| formula | symmetry | case | method | remark | result | measured |
|---|---|---|---|---|---|---|
| CsRb2BiF6 | R3 | -1% biaxial strain in the (0001) plane | DFT-r2SCAN | without LO-TO splitting | highest-frequency Γ mode without LO–TO splitting 429 cm-1 | - |
| Ga$_{2}$ZnRh$_{4}$Co | P4/mmm, tetragonal | - | DFT-r2SCAN | - | cobalt 3d density of states at the Fermi energy per eV per cobalt atom 0.57; rhodium 4d density of states at the Fermi energy per eV per rhodium atom 0.39; zinc 3d density of states at the Fermi energy per eV per zinc atom 0.010; gallium 4s density of states at the Fermi energy per eV per gallium atom 0.023; gallium 4p density of states at the Fermi energy per eV per gallium atom 0.10 | - |
| Mg$_{5}$Hf | Cmmm, orthorhombic | - | vdW-DF3-opt2 | - | density of states N(E) averaged over approximately E$_{F}$ ± 0.2 eV 0.660 states/eV per atom | - |
| m-zirconia | - | nearest-neighbor C$_\text{O}$–La$_\text{Zr}$ pair | DFT-HSE06 | the host may rearrange around C_O–La_Zr(+5); C_O–La_Zr(+5) may not be converged | metastable E(5+/4+) - E$_{VBM}$ 3.04 eV; metastable E$_{CBM}$ - E(5+/4+) 2.17 eV | - |
| CuTi$_{4}$O$_{2}$ | Cmcm, orthorhombic | - | DFT-r2SCAN | - | E$_{form}$ -1.66 eV per atom | - |
| Y3Cu4Ga4 | Immm | - | DFT-r2SCAN | - | density 6.74 g/cm^3 | - |
| (10$\bar{1}$7)-oriented Cu$_{3}$RhMg$_{2}$ surface | R$\bar{3}$m, rhombohedral | - | DFT-r2SCAN | - | surface energy 1.54 J/m² | - |
| InHg$_{7}$S$_{6}$Cl$_{5}$ | P$\bar{1}$, triclinic | - | DFT (LDA) | - | E$_{form}$ -0.54 eV per atom | - |
| P2$_{1}$/c MoO$_{2}$(010) on top of Fm$\bar{3}$m ZrO$_{2}$(111) | - | - | r2SCAN+rVV10 | this method failed a lab check: work of separation | separation work 0.994 J/m² | - |
| Nb$_{5}$Ta$_{6}$ | C2/m, monoclinic | - | vdW-DF3-opt1 | - | density of states N(E) averaged over approximately E$_{F}$ ± 0.4 eV 1.375 states/eV per atom | - |
| Ga$_{5}$Cu$_{2}$Sc$_{4}$ | P2/m, monoclinic | - | DFT-r2SCAN | - | CIELAB lightness L* 76; CIE 1976 a* coordinate 2; CIELAB yellow-blue coordinate b* 1; CIE 1976 a,b chroma 3 | - |
| MgAu2Zn2 | I4/mmm | - | DFT-r2SCAN | - | interband imaginary permittivity ε″ at 3 eV 6.8; interband imaginary permittivity ε″ at 5 eV 4.8 | - |
| PtRhLaP | P4/nmm, tetragonal | - | DFT-r2SCAN | - | main component V$_{zz}$ of the EFG tensor at P 0.79 ×10²¹ V/m²; (V$_{xx}$ − V$_{yy}$)/V$_{zz}$ at the P site 0.00 | - |
| Fm$\bar{3}$m Au(110) on top of Fm$\bar{3}$m ZrO$_{2}$(110) | - | - | r2SCAN+rVV10 | this method failed a lab check: work of separation | separation work 1.03 J/m² | - |
| Zr$_{2}$InAsS$_{2}$ | P$\bar{3}$m1, trigonal | - | DFT-r2SCAN | - | density 5.20 g/cm^3; ΔE vs. competing phases 118 meV/atom; E$_{coh}$ 5.02 eV per atom; Fermi-level density of states 0.49 per eV per atom | - |
| SnZrS$_{2}$ | R$\bar{3}$m, rhombohedral | - | DFT-r2SCAN | - | spectral extent of optical hyperbolicity 0.18 eV; average imaginary part of the interband relative permittivity (800–2500 nm) 14 | - |
| Ni$_{2}$Ta$_{3}$Zr | Fmm2, orthorhombic | - | DFT-r2SCAN | - | interband imaginary permittivity ε″ at 3 eV 17; interband imaginary permittivity ε″ at 5 eV 11 | - |
| Ti$_{3}$CrGaSe$_{8}$ | R3m, rhombohedral | - | DFT-r2SCAN | - | formation energy relative to the convex hull 1 meV/atom; E$_{coh}$ 4.26 eV per atom; density 5.19 g/cm^3 | - |
| KNa2AuO2 | Pnnm | electrons | HSE06 + SOC | - | thermopower at 300 K for a doping level of 1e+18 cm⁻³ -629 μV K⁻¹; thermopower at 300 K for a doping level of 1e+19 cm⁻³ -432 μV K⁻¹; thermopower at 300 K for a doping level of 1e+20 cm⁻³ -242 μV K⁻¹; thermopower at 300 K for a doping level of 1e+21 cm⁻³ -84 μV K⁻¹ | - |
| InHfSc$_{2}$C | P4/mmm, tetragonal | - | DFT-r2SCAN | - | V/N 18.5 A^3/atom | - |
| Ag$_{2}$Sr$_{4}$N | I4/mmm, tetragonal | - | DFT-r2SCAN | - | main component V$_{zz}$ of the EFG tensor at Ag 3.01 ×10²¹ V/m²; (V$_{xx}$ − V$_{yy}$)/V$_{zz}$ at the Ag site 0.00; main component V$_{zz}$ of the EFG tensor at N 1.17 ×10²¹ V/m²; (V$_{xx}$ − V$_{yy}$)/V$_{zz}$ at the N site 0.00; absolute value of the nuclear quadrupole coupling constant of nitrogen 0.581 MHz; highest nuclear quadrupole resonance frequency of nitrogen 0.435 MHz | - |
| ZrS$_{3}$ (zirconium trisulfide) | P2$_{1}$/m, monoclinic | - | B3LYP | it relaxed far from the starting structure | E$_{form}$ -1.38 eV per atom | formation enthalpy = -619.8 kJ/mol (powder, assessed value from Chemical Thermodynamics of Zirconium) |
| (001)-oriented Ru$_{2}$V$_{5}$ surface | C2/m, monoclinic | 13.1 Å thick film | DFT-r2SCAN | - | average nearest-neighbor distance ⟨d$_{NN}$⟩ 2.500 Å; height difference between the highest and lowest nuclei in the film 11.80 Å; closest atom–atom distance 2.403 Å | - |
| InAl5As3P3 | P3m1 | - | DFT-PBEsol | - | calculated bandgap 0.57 eV | - |